Compound, Symmetry, System, measured, Theory, Result
Ag2MnSnCl6, R-3, -, -, r2SCAN+U+rVV10, Mn–Cl nearest-neighbor distance 2.54 angstrom; Ag–Cl nearest-neighbor distance 2.64 angstrom; Sn–Cl nearest-neighbor distance 2.83 angstrom
TaP, I41md, -3.6% uniaxial strain along [001], "unstrained TaP (I41md): band gap 0 eV (metallic, no gap)", revTPSS, calculated VBM–CBM gap 0.00 eV
InRuO4, "P21/c, No. 14", temperature: 600 K, -, r2SCAN, grain-interior phonon thermal conductivity parallel to a at 100 nm grain size 4.0 W/(m K); lattice thermal conductivity κL of an individual 100 nm crystallite along the b axis 3.8 W/(m K); κL along c in a single 100 nm grain 4.2 W/(m K)
Ba4CaCu2Cr4F28, "C2, No. 5", -, -, r2SCAN+U, cell volume per atom 13.8 Å3/atom